AlPtNiRu [F-43m, cubic] was studied in WC, where its mean density of states in a window of roughly ±0.2 eV centred on EF equals 1.449 states/eV per atom and its avg. Fermi velocity vF equals 1.624 10⁵ m/s.
Within r²SCAN shifted to the HSE06 gap, SrSbTeO6 [P-31c, trigonal] is found to have a calculated absorption onset relative to the band gap of 0.33 eV, a direct absorption onset at α = 10 μm⁻¹ of 1.27 eV, an optical absorption coefficient for vertical transitions at a wavelength of 589 nm of 0.00 per μm and a theoretical maximum power conversion efficiency of a 0.5 μm thick solar cell from direct absorption of 11.1 %.
Within GGA-PBEsol, TiCu4Se4 [I-42m, tetragonal] (remark: doubtful) is found to have an orientationally averaged effective hole mass (harmonic average) of 1.127 m₀.
Within r²SCAN+U, CsBa2Co2F11 [I-4m2] is found to have a F 2p orbital occupancy per atom of 5.7 and a barycentre of the filled part of the F 2p band referenced to the valence band edge Ev of -1.94 eV.
Within GGA-PBEsol, Ni2LiP2 [I4/mmm, tetragonal] (+4.5% biaxial strain in the (001) plane) is found to have a V/N of 13.3 Å3/atom. Experimentally, unstrained Ni2LiP2 (I4/mmm) has a volume of 13.04 Å³/atom (diffraction).
Pd2PtCu3 [Cmmm] was studied in r²SCAN, where its bare Drude plasma energy equals 6.17 eV, its minimum Drude plasma frequency over polarization directions equals 5.88 eV, its LSPR quality factor −ε′/ε″ (λ = 633 nm) equals 0.58, its solar absorptivity of the opaque material equals 32 %, its T_lum (film thickness 10 nm) equals 28 % and its hyperbolic bandwidth equals 0.00 eV.
Within r²SCAN, PtPd5Lu2Si [Cm, monoclinic] is found to have a V/N of 17.1 Å3/atom.
Within r²SCAN+rVV10 shifted to the HSE06 gap, C13H19NO5 [P21, monoclinic] is found to have a n(589 nm) at 19° from the a axis of 1.60, an index of refraction for b-polarized light (589 nm) of 1.64 and a 589 nm refractive index for polarization 14° off the c-axis of 1.66.
Within r²SCAN shifted to the HSE06 gap, Al2CuAgS4 [I-42m, tetragonal] is found to have a calculated absorption onset relative to the band gap of 0.08 eV, a direct absorption onset at α = 10 μm⁻¹ of 4.28 eV, an optical absorption coefficient for vertical transitions at a wavelength of 589 nm of 0.00 per μm and a theoretical maximum power conversion efficiency of a 0.5 μm thick solar cell from direct absorption of 8.5 %.
Within r²SCAN, NbHfLuO6 [P-31c, trigonal] (remark: without LO-TO splitting) is found to have a top zone-centre optical mode of 728 cm^-1.
ordered In0.5Al0.5P [P-4m2, tetragonal] was studied in r²SCAN, where its magnitude of CQ(Al) equals 2.60 MHz, its highest ν_NQR(Al) equals 0.779 MHz, its main component Vzz of the EFG tensor at P equals -1.19 ×10²¹ V/m² and its phosphorus electric field gradient (EFG) asymmetry parameter equals 0.44.
P63/mmc Hf2S(0001) on Fm-3m GeTe(100) was studied in r²SCAN+rVV10 (remark: this method failed a lab check: work of separation), where its work per unit area to separate the interface into two free surfaces equals 2.75 J m-2.
Within GGA-PBEsol, SrLa2B15H2 [I4/mmm] is found to have a formation energy of -0.52 eV per atom.
Within GGA-PBEsol, Pb5SrS6 [C2/m, monoclinic] is found to have a V/N of 25.9 Å3/atom.
the CuSmP2(101) surface [I4/mmm, tetragonal] (top layer half a layer of P, then P and Cu) was studied in r²SCAN, where its surface energy γ equals 1.22 J m-2.
ScGe2SbTe5 [P3m1, trigonal] (at 1 GPa) was studied in DFT-LDA, where its orientationally averaged effective hole mass (harmonic average) equals 0.144 m₀.